Computed values

Calculations on Pd8Ge2P (C2/m) with DFT (r2SCAN) (remark: metallic, and in good metals electrons carry most of the heat) yield a bulk/shear modulus ratio of 4.71, a longitudinal acoustic velocity of 4.52 km/s, a speed of sound (transverse waves) of 1.84 km/s, a Debye sound velocity vD of 2.08 km/s, a Debye temperature of 252 K and a minimal lattice thermal conductivity (k_min) of 0.75 W/mK. Calculations on Al₃Mo (C2/m) with DFT (r2SCAN) (remark: metallic, and in good metals electrons carry most of the heat) yield a bulk/shear modulus ratio of 1.37, a longitudinal acoustic velocity of 7.71 km/s, a speed of sound (transverse waves) of 4.69 km/s, a Debye sound velocity vD of 5.18 km/s, a Debye temperature of 626 K and a minimal lattice thermal conductivity (k_min) of 1.6 W/mK. Calculations on Cu₃Ca₄Si (Pmm2) with DFT (r2SCAN) (remark: metallic, and in good metals electrons carry most of the heat) yield a bulk/shear modulus ratio of 1.87, a longitudinal acoustic velocity of 4.75 km/s, a speed of sound (transverse waves) of 2.65 km/s, a Debye sound velocity vD of 2.95 km/s, a Debye temperature of 305 K and a minimal lattice thermal conductivity (k_min) of 0.67 W/mK. With DFT (r2SCAN), we obtain for InCuZr (Cmcm) (remark: metallic, and in good metals electrons carry most of the heat) a bulk/shear modulus ratio of 2.26, a longitudinal acoustic velocity of 4.75 km/s, a speed of sound (transverse waves) of 2.50 km/s, a Debye sound velocity vD of 2.80 km/s, a Debye temperature of 317 K and a minimal lattice thermal conductivity (k_min) of 0.78 W/mK. Calculations on ZrInMnSe₃ (Cmcm) with DFT (r2SCAN) (remark: metallic, and in good metals electrons carry most of the heat) yield a bulk/shear modulus ratio of 1.78, a longitudinal acoustic velocity of 3.17 km/s, a speed of sound (transverse waves) of 1.80 km/s, a Debye sound velocity vD of 2.00 km/s, a Debye temperature of 206 K and a minimal lattice thermal conductivity (k_min) of 0.45 W/mK. With DFT (r2SCAN), we obtain for LaOF (Pnma) a bulk/shear modulus ratio of 2.15, a longitudinal acoustic velocity of 5.75 km/s, a speed of sound (transverse waves) of 3.08 km/s, a Debye sound velocity vD of 3.44 km/s, a Debye temperature of 408 K and a minimal lattice thermal conductivity (k_min) of 1.1 W/mK. With DFT (r2SCAN), we obtain for RuTaB (Pmma) (remark: metallic, and in good metals electrons carry most of the heat) a bulk/shear modulus ratio of 1.98, a longitudinal acoustic velocity of 6.20 km/s, a speed of sound (transverse waves) of 3.40 km/s, a Debye sound velocity vD of 3.79 km/s, a Debye temperature of 492 K and a minimal lattice thermal conductivity (k_min) of 1.4 W/mK. Calculations on GaInBa₂O₅ (Cmc2₁) with DFT (r2SCAN) yield a bulk/shear modulus ratio of 2.35, a longitudinal acoustic velocity of 4.52 km/s, a speed of sound (transverse waves) of 2.35 km/s, a Debye sound velocity vD of 2.63 km/s, a Debye temperature of 311 K and a minimal lattice thermal conductivity (k_min) of 0.81 W/mK. With r2SCAN+U, we obtain for NiY₂BaO₅ (Immm) a bulk/shear modulus ratio of 1.89, a longitudinal acoustic velocity of 6.34 km/s, a speed of sound (transverse waves) of 3.53 km/s, a Debye sound velocity vD of 3.93 km/s, a Debye temperature of 490 K and a minimal lattice thermal conductivity (k_min) of 1.3 W/mK. Measurements on NiY2BaO5 (Immm) find a Debye temperature of 390 K (calorimetric, low-temperature specific heat). Calculations on AlAu₄Pd (Amm2) with DFT (r2SCAN) (remark: metallic, and in good metals electrons carry most of the heat) yield a bulk/shear modulus ratio of 7.10, a longitudinal acoustic velocity of 3.46 km/s, a speed of sound (transverse waves) of 1.19 km/s, a Debye sound velocity vD of 1.36 km/s, a Debye temperature of 159 K and a minimal lattice thermal conductivity (k_min) of 0.50 W/mK. With DFT (r2SCAN), we obtain for SrAu2Al3 (C2/m) (remark: metallic, and in good metals electrons carry most of the heat) a bulk/shear modulus ratio of 2.07, a longitudinal acoustic velocity of 4.29 km/s, a speed of sound (transverse waves) of 2.32 km/s, a Debye sound velocity vD of 2.59 km/s, a Debye temperature of 283 K and a minimal lattice thermal conductivity (k_min) of 0.67 W/mK. Calculations on Nb₂CSe (P6₃/mmc) with DFT (r2SCAN) (remark: metallic, and in good metals electrons carry most of the heat) yield a bulk/shear modulus ratio of 2.07, a longitudinal acoustic velocity of 5.92 km/s, a speed of sound (transverse waves) of 3.21 km/s, a Debye sound velocity vD of 3.58 km/s, a Debye temperature of 433 K and a minimal lattice thermal conductivity (k_min) of 1.1 W/mK.